Computed values

compound & symmetry & case & method & remark & result & experimental value \\
\hline
calcium cadmium antimonide CaCd$_2$Sb$_2$ & P$\bar{3}$m1 & at 4 GPa & r2SCAN meta-GGA & doubtful & orientationally averaged electronic relative permittivity ε$_r$,∞ 13.24; lattice thermal conductivity (κ$_{xx}$ + κ$_{yy}$ + κ$_{zz}$)/3 at 300 K 2.912 W/mK; lattice thermal conductivity perpendicular to the c axis at 300 K 3.030 W/mK; c-axis phonon thermal conductivity κ$_{ph}$ at T = 300 K 2.673 W/mK; mean phonon thermal conductivity κ$_{ph}$ at 300 K, excluding phonon-isotope scattering 2.929 W/mK; isotropically averaged refractive index n(λ → ∞) 3.638 & CaCd2Sb2 (P-3m1) at ambient pressure: thermal conductivity = 1.06 W/(m K) (295 K, less the electrons' part, measured total less a negligible Wiedemann-Franz part) \\
lautite (CuAsS) & Pnma & - & r2SCAN meta-GGA & - & As quadrupolar coupling magnitude 128 MHz; max. NQR freq. (As) 67.4 MHz; electric field gradient V$_{zz}$ at S 15.7 ×10²¹ V/m²; S-site field-gradient asymmetry parameter 0.06; S quadrupolar coupling magnitude 26.4 MHz; max. NQR freq. (S) 13.2 MHz & - \\
chalcopyrite AlAgS$_2$ & I$\bar{4}$2d & sulfur monovacancy & r2SCAN with HSE06 band edges & - & no-phonon line energy for hole trapping by the defect in charge state -1 2.64 eV; reorganisation energy λ for hole capture by a centre of charge -1 0.41 eV; average phonon energy ⟨ħω⟩ for hole trapping at a defect of charge -1 30 meV; lower bound on the Huang–Rhys factor S for hole capture in charge state -1 13.4; classical activation barrier to radiationless hole capture at a centre of charge -1 3.08 eV; PL band maximum ħω_max for radiative capture of a VBM hole in charge state -1 2.24 eV & - \\
sodium manganese vanadium selenide Na$_2$Mn$_2$VSe$_4$ & C2/m & - & r2SCAN meta-GGA & - & spacing between the uppermost valence band and the next one of like spin 0.08 eV & - \\